With r2SCAN+D3, we obtain for CoLaGe$_3$ (I4mm) a longitudinal sound speed c$_l$ of 5.03 km s⁻¹, a shear-wave speed of 2.87 km s⁻¹ and a Debye temperature of 361 K.

In experiments on Co3YB2 (P6/mmm), the Debye temperature is 573 K (calorimetric, specific heat). With revPBE+D3, we obtain for Co$_3$YB$_2$ (P6/mmm) a longitudinal sound speed c$_l$ of 7.35 km s⁻¹, a shear-wave speed of 4.29 km s⁻¹ and a Debye temperature of 645 K.

As measured, MgB2 (P6/mmm) has a Debye temperature of 920 K (calorimetric, effective value from 300 K specific heat). With r2SCAN+rVV10, we obtain for AlB2-type MgB2 (P6/mmm) a longitudinal sound speed c$_l$ of 11.0 km s⁻¹, a shear-wave speed of 6.94 km s⁻¹ and a Debye temperature of 1046 K.

Calculations on a-B–Si–P–O (17.4 at.% B, 14.2 at.% Si, 3.9 at.% P and 64.4 at.% O) with r2SCAN+rVV10 (remark: a learned potential made the glass) yield a speed of sound (longitudinal) of 4.95 km s⁻¹ and a shear wave speed of 3.02 km s⁻¹.

When Sb (R-3m) is measured, the longitudinal speed of sound is 3140 m/s (α-As type), the transverse speed of sound is 1800 m/s (295 K) and the Debye temperature is 211 K (rhombohedral, 0 K). With DFT (PBEsol), we obtain for A7 elemental antimony a longitudinal sound speed c$_l$ of 3.58 km s⁻¹, a shear-wave speed of 2.14 km s⁻¹ and a Debye temperature of 217 K.

Experimentally, MgAl2O4 (Fd-3m) has a longitudinal speed of sound of 9.95 km/s (spinel), a transverse speed of sound of 5540 m/s (spinel, polycrystal) and a Debye temperature of 879 K (from elastic constants, from Voigt-Reuss-Hill speeds of measured elastic constants). Calculations on magnesium aluminium oxide spinel with BEEF-vdW yield a longitudinal sound speed c$_l$ of 9.51 km s⁻¹, a shear-wave speed of 5.36 km s⁻¹ and a Debye temperature of 816 K.

With r2SCAN+rVV10, we obtain for a-B–Si–Na–O (18 at.% B, 13.9 at.% Si, 9 at.% Na and 59.2 at.% O) (remark: a learned potential made the glass) a speed of sound (longitudinal) of 4.72 km s⁻¹ and a shear wave speed of 2.71 km s⁻¹.

In the lab, NiSe2 (Pa-3) shows a Debye temperature of 297 K (calorimetric, low-temperature limit). With r2SCAN+rVV10, we obtain for cubic nickel diselenide a longitudinal sound speed c$_l$ of 4.79 km s⁻¹, a shear-wave speed of 2.95 km s⁻¹ and a Debye temperature of 370 K.